1. La2RuIn8 (space group #123): r²SCAN states at the Fermi level per eV per atom of its element (La 5d) 0.45, states at the Fermi level per eV per atom of its element (La 4f) 0.11, states at the Fermi level per eV per atom of its element (Ru 4d) 0.69, states at the Fermi level per eV per atom of its element (In 5s) 0.057, states at the Fermi level per eV per atom of its element (In 5p) 0.23
2. Sr2AgGa3 (space group Pmm2): PET-OMAD-S (machine-learned potential) shear modulus (Hill average) 22.02 GPa, Young's modulus (Hill average) 56.03 GPa, Poisson's ratio (Hill average) 0.273, longitudinal speed of sound in a polycrystal 3.623 km/s, transverse speed of sound in a polycrystal 2.026 km/s, elastic Debye temperature 228.4 K
3. Ti5Si (space group #189): r²SCAN field gradient Vzz (Si) -2.39 ×10²¹ V/m², field gradient's asymmetry (Si) 0.00
4. monolayer PtTe2 on Hf(10-10): r2SCAN+rVV10 (remark: the sheet didn't stay whole) unrelaxed work of separation 3.51 J/m², spacing 1.77 Å, work function of the contact 3.87 eV, change of vacuum level on adding the sheet 0.908 eV
5. BaMgPdGe2 (space group #119): r²SCAN resistivity times mean free path along worst axis 18.1 ×10⁻¹⁶ Ω m²
6. K6TlBr8 (space group #162): r2SCAN+rVV10 distance to the next valence band of its spin 0.81 eV
7. NbSi (space group #63), (111) face, sites: 1: RPA, on RPBE's structures adsorption energy of H in the RPA 0.09 eV
8. LaAu4In (space group #216): HSE06 formation energy -0.53 eV per atom
9. K2NiF4-type calcium orthosilicate, (110) face, terminated by half a layer of O, with Ca2SiO2 beneath, from the bulk band edges: HSE06 surface electron affinity 0.90 eV
10. stannite copper zinc silicon selenide, neutral Cu vacancy defect, supercell of 32 atoms: HSE06 theoretical widest gap near the Fermi level 1.719 eV, theoretical gap between filled and empty levels 0.000 eV; vs expt.: undoped Cu2ZnSiSe4 (wurtz-stannite, Pmn21): band gap = 2.2 eV (300 K, indirect)
11. BaPt2As2 (space group P4/nmm), (100) surface: r²SCAN work function 3.65 eV
12. Y2ZrP3 (space group #139), -0.5% equibiaxial strain in (001): r²SCAN volume 21.0 Å³ per atom
13. Ga7As4Sb3 (space group #160), pressurized to 8 GPa: MACE-MPA-0 (machine-learned potential) lowest optical phonon at the zone centre (negative if imaginary) 26.85 cm⁻¹
14. Sc2ZrIn (space group #123): LDA bulk modulus 82 GPa
15. AlSiS (space group #166): r2SCAN+rVV10 bulk modulus 43 GPa
16. BN (boron nitride) (space group #42), +5.4% [001]/[010] shear strain: BEEF-vdW (remark: doubtful: it relaxed to a cell whose proportions differ from the given one's by over 8%; without LO-TO splitting) highest zone-center phonon 1333 cm⁻¹; vs expt.: unstrained BN (hexagonal, AA' stacking, P63/mmc): highest zone-centre phonon = 1366 cm⁻¹ (Raman spectroscopy)
17. MnFe2CoNi8 (space group #123), neutral Ni vacancy defect (site 1 of 3), 48-atom supercell, referenced to the pure elements: r²SCAN formation energy 2.00 eV
18. Ba2SrAs4 (space group #43), Si-for-As substitution, Wyckoff position 16b at (0.08, 0, 0.01): r2SCAN+rVV10 with HSE06 band edges unpaired electrons (charge +1) 0.00, unpaired electrons (charge 0) 1, unpaired electrons (charge -1) 0.00
19. amorphous ZnSnO3, Al on Zn's site, mean over sites, Fermi level at the valence band's top, against fcc Al and hcp Zn: r²SCAN (remark: the same calculation in HSE06 failed its lab check; a learned potential made the glass) formation energy (charge +1) -5.06 eV
20. Y2NiIrIn4 (space group #38): r²SCAN states at the Fermi level per eV per atom of its element (Y 4d) 0.77, states at the Fermi level per eV per atom of its element (Ni 3d) 0.41, states at the Fermi level per eV per atom of its element (Ir 5d) 0.40, states at the Fermi level per eV per atom of its element (In 5s) 0.041, states at the Fermi level per eV per atom of its element (In 5p) 0.39
21. Ti4Si2SnPb (space group #10): PBEsol (remark: without LO-TO splitting) highest zone-center phonon 440 cm⁻¹
22. CeMoO4Cl (space group #7): r2SCANh lattice constant a 9.555 Å, lattice constant b 5.822 Å, lattice constant c 7.916 Å, cell angle β 90.02 degrees
23. CaCu5-type YFe5 (space group P6/mmm): r²SCAN resistivity times mean free path along worst axis 13.9 ×10⁻¹⁶ Ω m², spin polarisation of current 54 %
24. Pb2WO5 (space group #12), n-type conduction: r2SCAN + SOC Seebeck coefficient at 600 K (doping 1e+18 per cm³) -616 μV/K, Seebeck coefficient at 600 K (doping 1e+19 per cm³) -418 μV/K, Seebeck coefficient at 600 K (doping 1e+20 per cm³) -224 μV/K, Seebeck coefficient at 600 K (doping 1e+21 per cm³) -56 μV/K
25. CaAg10Al2 (space group Fmmm), (010) surface: r²SCAN work function 4.09 eV
26. NH4CsF2 (space group #62): r²SCAN field gradient Vzz (Cs) -4.19 ×10²¹ V/m², field gradient's asymmetry (Cs) 0.10, quadrupole coupling size (Cs) 0.348 MHz, highest NQR line (Cs) 0.074 MHz, field gradient Vzz (N) 0.60 ×10²¹ V/m², field gradient's asymmetry (N) 0.67
27. GaB2P3 (space group #156), +1.6% equibiaxial strain in (0001): r²SCAN volume 14.7 Å³ per atom
28. Co2Ti3W(PO4)6 (space group #146): r2SCAN+U field gradient Vzz (W) 7.55 ×10²¹ V/m², field gradient's asymmetry (W) 0.09
29. NaPrTiO4 (space group P4/nmm), (100) surface, ending in NaPrTiO4 over NaPrTiO4, from the bulk band edges: r²SCAN (remark: 4f levels left out) surface electron affinity 2.11 eV
30. Mg4Zn3O7 (space group #139): SCAN+rVV10 (remark: doubtful: it includes the strain energy of another functional's geometry) formation energy -2.46 eV per atom
31. Pd33Se4 (space group P4/mmm): r2SCAN+rVV10 bulk modulus 174 GPa
32. ZnCoCl4 (space group #20): r2SCAN+U+rVV10 electron mass (along a) 6.5 m_e, electron mass (along b) 7.6 m_e, electron mass (along c) 15 m_e